When weberite-type Na2Te2O7 is calculated with the RPA on the volume (on PBEsol's orbitals), the RPA equilibrium volume is 12.46 Å3/atom. When the barium zinc oxide Ba2ZnO3 in Pnma, orthorhombic is calculated with the RPA on the volume (on r2SCAN's orbitals), the RPA equilibrium volume is 17.10 Å3/atom. Measurements on Ba2ZnO3 (C2/c) find a volume of 17.36 Å³/atom (diffraction). We ran the RPA on the volume (on r2SCAN's orbitals) on β-BiCsS2 in P21/c, monoclinic and found that its RPA equilibrium volume is 33.09 Å3/atom.